Simulation summary

- Hg13 Li2 Mn2 O3 (space group P-1): r2SCAN density 11.34 g/cm³, cohesive energy 1.87 eV/atom, states at Fermi level 0.25 per eV per atom
- Co1 I2 (space group C2): r²SCAN+U volume 68.1 Å³/atom
- Co1 F2 (space group P-3m1): r²SCAN+U formation energy -2.28 eV/atom; vs measured: Co1 F2 (tetragonal, P42/mnm): formation enthalpy -666 kJ/mol, or -2.3 eV/atom
- Cs2 F10 K2 Ni3 (space group I4/mmm): r²SCAN+U density 4.57 g/cm³
- In1 Pt1 Tm1 (space group P-62m): PBE density 12.35 g/cm³, energy above competing phases -69 meV/atom, states at Fermi level 0.76 per eV per atom
- Lu1 Pd2 Sb1 (space group Fm-3m): LDA volume 17.8 Å³/atom
- C1 Hf1 Mo1 (space group P3m1): r2SCAN density of states within about 0.2 eV of the Fermi level 0.487 states/eV per atom, mean Fermi velocity 2.142 10⁵ m/s, Drude plasma energy (mean over directions) 1.819 eV, Drude plasma energy (in the basal plane) 1.909 eV, Drude plasma energy (along c) 1.623 eV, resistivity times mean free path, ρλ (mean over directions) 31.95 10⁻¹⁶ Ω m²
- Co1 F6 K1 Ni1 (space group P4mm): r²SCAN+U net magnetic moment 0.00 μB/atom
- Li3 O5 V2 (space group P-1): r2SCAN largest atomic moment 1.10 μB, magnetisation 0.00 T, lead of parallel spins over the best other order -3 meV per magnetic atom
- Al1 Ca1 Ir1 (space group Cmcm): linear response in r²SCAN electron-phonon coupling λ 0.38
- PdF2-type NiF2: r²SCAN+U volume 10.2 Å³/atom; vs measured: NiF2 (P42/mnm): volume 11.11 Å³/atom (diffraction)
- H1 Lu1 O1 (space group P4/nmm): r2SCAN density 10.72 g/cm³, cohesive energy 5.63 eV/atom
- Rh: PBE volume 14.1 Å³/atom; vs measured: volume 13.75 Å³/atom (diffraction)
- Cl2 Nb1 S2 (space group C2/m): r2SCAN density-of-states mass of the electrons 2.11 mₑ, electron mass in the lightest direction 1.12 mₑ, electron mass in the heaviest direction 4.27 mₑ, electrons' distance to the next band at their edge 0.60 eV, density-of-states mass of the holes 4.81 mₑ, hole mass in the lightest direction 1.39 mₑ
- Fe1 Pt1 Sb1 (space group F-43m): PBE largest atomic moment 3.24 μB, magnetisation 0.00 T, lead of parallel spins over the best other order -108 meV per magnetic atom
- H2 Ni3 Pd4 (space group I-4m2), double counting: fixed, kelvin: 600: PBEsol+DMFT at 600 K with a fixed double counting, paramagnetic paramagnet's gap by DMFT 0.0 eV, paramagnet's largest lasting local moment along one axis by DMFT 0.8 μB, largest instantaneous local moment along one axis by DMFT 1.06 μB
- Li2CrO2F (space group P63/mmc): r²SCAN+U formation energy -2.65 eV/atom
- Ba2 La1 O6 Sb1 (space group R-3): HSE06 computed band gap 5.94 eV
- Br5 Cl3 Ta1 Tl1 (space group P1): r2SCAN electronic permittivity 4.70
- Ca2 Hg1 N1 (space group P63/mmc): r²SCAN+rVV10, for the best-conducting or the mean polarisation photon energy at which transitions between bands give an ε2 of 1 for the best-conducting or the mean polarisation 0.60 eV
- CdCl2 (space group R-3m): r²SCAN+rVV10 static dielectric constant 6.4
- Cu2MnCl4 (space group Cmmm): r2SCAN largest atomic moment 4.37 μB, magnetisation 0.00 T, lead of parallel spins over the best other order -4 meV per magnetic atom
- Co1 Ga1 La2 O6 (space group R-3): r²SCAN+U density 7.34 g/cm³, energy above competing phases -3 meV/atom
- I2 Nb1 O1 (space group C2): HSE06 computed least direct gap 1.76 eV
- La2Sn2O7 pyrochlore: HSE06 computed least direct gap 4.40 eV; vs measured: optical gap 3.93 eV (cubic, hydrothermal powder, 13 nm crystallites, from absorption edge, UV-vis diffuse reflectance)
- Sb3 Sn1 Ti2 (space group Fmm2): r2SCAN density 7.39 g/cm³, energy above competing phases 34 meV/atom, cohesive energy 3.74 eV/atom, states at Fermi level 0.58 per eV per atom
- B1 Ge1 Sc3 (space group Pm-3m): r2SCAN net magnetic moment 0.00 μB/atom
- YGeTe (space group P4/nmm): PBE net magnetic moment 0.00 μB/atom
- Ir3 Ta1 (space group P63/mmc): PBE shear modulus 191.3 GPa, Young's modulus 480 GPa
- Cd1 Se1 Te2 Zn2 (space group I-4m2): PBEsol computed band gap 0.75 eV
- Br1 Cl1 Hg2 (space group P213): r²SCAN+rVV10 computed band gap 2.74 eV
- Al1 Sb1, uniaxial strain ∥ [110]: -3%: PBEsol bulk modulus 58 GPa; vs measured: unstrained Al1 Sb1 (F-43m): bulk modulus 59.2 GPa (298 K, adiabatic)